With r2SCAN+rVV10, we obtain for Na₃Pr₂TbTe₆ in C2/m a mean electron mass of 0.44 m_e.

With HSE06, we obtain for LaCu4In in F-43m a calculated widest gap near the Fermi level of 0.407 eV and a calculated gap between filled and empty levels of 0.407 eV.

With r²SCAN, we obtain for RbLiBeCl4 in P21/m an energy above hull of 20 meV/atom, a cohesive energy of 3.59 eV/atom and a density of 2.46 g/cm³.

With r²SCAN, we obtain for the (100) surface of 3C-SiC in F-43m (ending in Si over C, from the bulk band edges) a surface electron affinity of 4.90 eV. Experimentally, SiC (3C, F-43m) has a surface electron affinity of 4.12 eV (300 K).

With MACE-MPA-0 (machine-learned potential), we obtain for LaFeIrSi₂ in I4̄m2 a lowest optical phonon at the zone centre (negative if imaginary) of 109.5 cm⁻¹.

With HSE06, we obtain for tricalcium tungstate (Ca₃WO₆) in R3̄ a highest vibration at Γ, without the longitudinal shift, in HSE06 of 828 cm⁻¹, a strength of the strongest infrared line in HSE06 of 2882 km/mol per formula unit, a strength per volume of all the infrared lines in HSE06 of 70.29 km/mol per Å³, a share of the strongest infrared line in the strength of all, in HSE06 of 30 % and a frequency of the strongest infrared line in HSE06 of 357 cm⁻¹. As measured, Ca3WO6 (P21/c) has a highest zone-centre phonon of 811 cm⁻¹ (powder, Raman).

With r²SCAN, we obtain for La₂Cu₃InAl₄ in P4̄m2 a states at the Fermi level of 0.40 per eV per atom.

With r²SCAN, we obtain for ordered Hf₀.₅Ti₀.₅Ru in P4/mmm a bulk modulus of 217 GPa.

Calculations on CoIr3 in P4/mmm with r²SCAN yield a field gradient's asymmetry (Co) of 0.00.

Calculations on SiOF2 in Pnna with r2SCAN+rVV10 yield a density of 2.12 g/cm³.

Calculations on potassium tetrafluoroargentate(II) (K₂AgF₄) in P2₁/c with HSE06 yield a calculated band gap of 3.00 eV.

Calculations on Pt₅Ge in C2/m with r²SCAN yield a bulk modulus of 227 GPa.

Calculations on La₂CuAg₃Al₄ in P4̄m2 with r²SCAN yield an energy of formation of -0.37 eV/atom.

With r2SCAN+U+rVV10, we obtain for the (011) face of CoSeO₄·5H₂O in P1̄ (O (out of OH₂) termination above 2 H (out of OH₂) and H) a surface energy of 0.32 J/m2.

Calculations on Rb₂PbCoF₆ in C2/m with HSE06 yield a calculated band gap of 5.04 eV.

With r2SCAN+rVV10, we obtain for SiC₆.₁₄₃ glass (2.275 g/cm3) (remark: a learned potential made the glass) a Young's modulus of 202.622 GPa, a mean coordination of 3.236, a mean bond length of 1.591 Å, a formation energy of 0.536 eV/atom and a pressure of -0.024 GPa.